Computed values

IrRuMg4Ge2 [P-6m2] by r²SCAN → real part of the relative permittivity at 633 nm 0.70, imaginary part of the dielectric function at 633 nm 14
Sn4Ga3AgSr2 [P-4m2] by r²SCAN → reflectivity (450 nm) 59 %, reflectivity (550 nm) 62 %, reflectivity (633 nm) 59 %, reflectivity (650 nm) 58 %
alpha-MnTe [P6_3/mmc] by r2SCAN+rVV10 → shear modulus of elasticity 26.8 GPa, Young's modulus E 69.5 GPa, negative ratio of transverse to axial strain 0.29, crystallographic density Dx 6.31 g cm⁻³, modulus of hydrostatic compression 56.5 GPa, A^U 0.01 [measured: density 6 g/cm³ (hexagonal, 298 K), bulk modulus 54 GPa; MnTe (F-43m): Young's modulus 34 GPa (film, nanoindentation on the)]
SnZr3O8 [P-43m], (211) slab, outermost layer O (out of ZrSnO2), subsurface O, a half layer of O and 2 Zr, from the bulk band edges by r²SCAN → surface ionisation energy 7.90 eV
C9H13NO6S [P2_1] by r2SCAN+rVV10 → C 2p orbital occupancy per atom 2.8, C 2p-band center vs. VBM (occupied states) -4.36 eV, H 1s orbital occupancy per atom 0.6, H 1s-band center vs. VBM (occupied states) -5.76 eV, O 2p orbital occupancy per atom 4.8, O 2p-band center vs. VBM (occupied states) -3.21 eV
PuBa2N3 [Cmcm] by r²SCAN → cell volume per atom 20.8 Å³/atom
NpRh2K2Se6 [C2/m] by r2SCAN+rVV10 → average atomic basin volume of potassium from Bader analysis 22.1 Å3, average atomic basin volume of rhodium from Bader analysis 15.5 Å3, average atomic basin volume of neptunium from Bader analysis 19.9 Å3, average atomic basin volume of selenium from Bader analysis 30.5 Å3
V2Zr2C3 [C2/m] by r²SCAN → Zr 4d contribution to N(EF) in states per eV per Zr atom 0.42, V 3d contribution to N(EF) in states per eV per V atom 0.93, C 2p contribution to N(EF) in states per eV per C atom 0.10
TiSO7Se [P-3] by r2SCAN+rVV10 → crystallographic density Dx 3.46 g cm⁻³, decomposition energy (negative if stable) 25 meV atom⁻¹, cohesive energy per atom 4.85 eV/atom
Y2PdAl8 [P4/mmm] by r²SCAN → NN Pd–Al separation 2.55 Å, first-neighbor distance r(Al–Al) 2.76 Å, NN Y–Al separation 2.99 Å
Zn5CdS2Se4 [P3m1], neutral cadmium-on-zinc antisite (site 4 of 5), vs. pure elements, 36 atoms/cell by LDA (remark: doubtful: it includes the strain energy of another functional's geometry) → defect formation enthalpy ΔHf 0.14 eV
HgCu2SrBa3Tl2O10 [I4mm] by r2SCAN+U → NN Cu–O separation 1.93 Å, NN Hg–O separation 1.97 Å, NN Tl–O separation 1.99 Å, NN Sr–O separation 2.56 Å, NN Ba–O separation 2.70 Å
YTl2NaBr6 [P2_1/c] by r2SCAN+rVV10 → electric field gradient Vzz at Y 0.71 ×10²¹ V/m², asymmetry parameter of the electric field gradient at Y 0.87
VAl2O5 [Cmcm] by r2SCAN+U (remark: the magnetic order is undecided) → maximum local magnetic moment 0.79 μB, magnetisation μ0M 0.15 T, E(lowest non-FM order) − E(FM) 0.0 meV per magnetic atom
Cu3PSe4 [Pmn21] by r²SCAN → r.m.s. amplitude of vibration of copper parallel to the a axis at 298 K 0.132 Å, rms displacement of Cu along the b axis at 298 K 0.128 Å, r.m.s. amplitude of thermal vibration of Cu along the c-axis at T = 298 K 0.121 Å, r.m.s. amplitude of vibration of phosphorus parallel to the a axis at 298 K 0.090 Å, rms displacement of P along the b axis at 298 K 0.088 Å, r.m.s. amplitude of thermal vibration of P along the c-axis at T = 298 K 0.084 Å
CuZrF6·4H2O [P21/c] by r2SCAN+rVV10 → average self-force constant of Cu 238 N/m, average self-force constant of Zr 480 N/m, average self-force constant of O 595 N/m, average self-force constant of H 268 N/m, average self-force constant of F 111 N/m